Computed values

With DFT (r2SCAN), we obtain for SrPd$_2$SnBi (space group P4/nmm, #129) a Bi 6s electron count per atom (filled states) of 1.7, a normalized first moment of the occupied Bi 6s projected density of states about E$_F$ of -11.37 eV, a Bi 6p electron count per atom (filled states) of 3.7 and a normalized first moment of the occupied Bi 6p projected density of states about E$_F$ of -2.99 eV. Calculations on tin replacing zirconium in ZrS (space group I4$_1$md, #109) (1 out of 18) with rev-vdW-DF2 (remark: doubtful: it includes the strain energy of another functional's geometry) yield an energy of substitution of 4.08 eV. Calculations on cubic ZrO$_2$ (331) (space group Fm-3m, #225) with DFT (r2SCAN) yield an E$_{surf}$ of 1.23 J m-2. As measured, ZrO2 (amorphous) has a mean surface energy of 0.7 J/m² (surface enthalpy, derived from calorimetric data). With r2SCAN+D3(BJ), we obtain for Hf6ZrTiP2 (space group P4/mmm) a V/N of 22.1 Å3/atom. With DFT (r2SCAN), we obtain for ZnO (space group P3m1, #156) (remark: signs depend on the cell's orientation) a linear electrooptic coefficient r33 (ionic term) of 0.56 pm/V, a linear electrooptic coefficient r13 (ionic term) of -0.05 pm/V, a linear electrooptic coefficient r51 (ionic term) of -0.19 pm/V and a linear electrooptic coefficient r22 (ionic term) of -0.13 pm/V. Calculations on BaRhPdBi$_2$ (space group P2$_1$/m, #11) with r2SCAN+rVV10 yield a V$_{zz}$(Ba) of 2.12 ×10²¹ V/m², an EFG asymmetry parameter η at the Ba site of 0.43, an abs(C$_Q$) for Ba of 12.1 MHz, a highest Ba NQR frequency of 6.23 MHz, a V$_{zz}$(Rh) of 1.30 ×10²¹ V/m² and an EFG asymmetry parameter η at the Rh site of 0.90. Calculations on BaNd$_2$O$_4$ (space group Pnma, #62) (calculated at 300 K) with DFT (r2SCAN) yield a phonon frequency below which 50% of the heat is carried for a grain size of 100 nm of 67 cm-1 and a phonon frequency below which 90% of the heat is carried for a grain size of 100 nm of 157 cm-1. With hybrid DFT (HSE06), we obtain for orthorhombic VPO$_4$ (space group Cmcm, #63) a largest sphere-integrated V moment magnitude of 1.52 μ_B. Experimentally, it has an ordered moment of 0.8 μB (for V, 2 K, neutron powder diffraction). With hybrid DFT (HSE06), we obtain for Zn$_3$Sb$_2$ (100) (space group P-1, #2) (4.2 Å slab) a computed lowest direct band-gap energy E$_{dir}$ of 1.649 eV. Calculations on La$_2$YIn$_9$ (space group P4/mmm, #123) with DFT (r2SCAN) yield a bulk modulus of 56 GPa. Calculations on Ba$_4$NiGa$_3$ (space group Pmm2, #25) with DFT (r2SCAN) yield a DOS at the Fermi level of 0.73 per eV per atom. With DFT (r2SCAN), we obtain for La$_2$PN (space group P2/c, #13) a square root of the a-axis mean-square displacement of La at 298 K of 0.091 angstrom, a b-axis RMS displacement of La at 298 K of 0.090 angstrom, a r.m.s. amplitude of thermal vibration of La along the c-axis at T = 298 K of 0.083 angstrom, a square root of the a-axis mean-square displacement of P at 298 K of 0.092 angstrom, a b-axis RMS displacement of P at 298 K of 0.091 angstrom and a r.m.s. amplitude of thermal vibration of P along the c-axis at T = 298 K of 0.089 angstrom. Calculations on electrons in α-Ga2O3 (space group R-3c) with r2SCAN + spin-orbit coupling yield a peak thermoelectric power factor per relaxation time at room temperature of 2.1 ×10¹⁰ W/(m K² s), a peak thermoelectric power factor per relaxation time at 600 K of 5.8 ×10¹⁰ W/(m K² s) and a peak thermoelectric power factor per relaxation time at 900 K of 10 ×10¹⁰ W/(m K² s). Calculations on TiCoPd$_2$ (112) (space group P4mm, #99) with DFT-PBEsol yield an E$_{surf}$ of 2.29 J m-2. Calculations on NbNi9Sb2 (space group P4/mmm) with DFT (r2SCAN) yield a V/N of 12.4 Å3/atom. Calculations on Tl2RuF6 (space group C2/m) with DFT (r2SCAN) yield a magnitude of the Ru spin magnetic moment with spin-orbit coupling of 1.15 μ_B. With DFT (r2SCAN), we obtain for CaGa$_4$Al$_2$ (space group Cmcm, #63) a formation energy from the elements of -0.26 eV atom⁻¹. Calculations on GeS$_2$ (space group P3$_1$21, #152) (-0.75% (0001) biaxial strain) with CHGNet 0.3.0 (machine-learned potential) yield a lowest optical-branch frequency at the BZ center (negative for an imaginary mode) of 55.75 cm-1. Calculations on C5H6AgN3O2 (space group Fdd2, no. 43) with r2SCAN+rVV10 yield an E$_{hull}$ of 398 meV/atom, a crystal binding energy relative to isolated atoms of 4.54 eV atom⁻¹ and a volumetric mass density of 2.22 g/cm³. Calculations on GdAlO$_3$ perovskite (space group Pnma, #62) with DFT (r2SCAN) yield an a-axis hole mass m$_h$,a of 2.6 m_0, a hole effective mass along [001] of 3.2 m_0 and a m$_h$* (∥ b) of 3.5 m_0. Calculations on NbCoAs (space group Pnma, #62) with DFT (r2SCAN) yield a Co–As nearest-neighbor distance of 2.33 angstrom and a Nb–As nearest-neighbor distance of 2.65 angstrom. With hybrid DFT (HSE06), we obtain for a silicon self-interstitial in Cu$_2$SiS$_3$ (space group Cmc2$_1$, #36) a PL band width W(300 K) for electron capture by the 0 state of 0.37 eV. Calculations on Tl4TeSe (space group P21/m) with r2SCAN+rVV10 yield a mean Bader atomic volume of thallium of 29.5 Å3, a mean Bader atomic volume of tellurium of 38.5 Å3 and a mean Bader atomic volume of selenium of 31.4 Å3. Calculations on cubic Cs(100) deposited on TiO$_2$(112) (I4$_1$/amd) with r2SCAN+rVV10 (remark: this method failed a lab check: work of separation) yield a work of separation of 1.00 J m-2.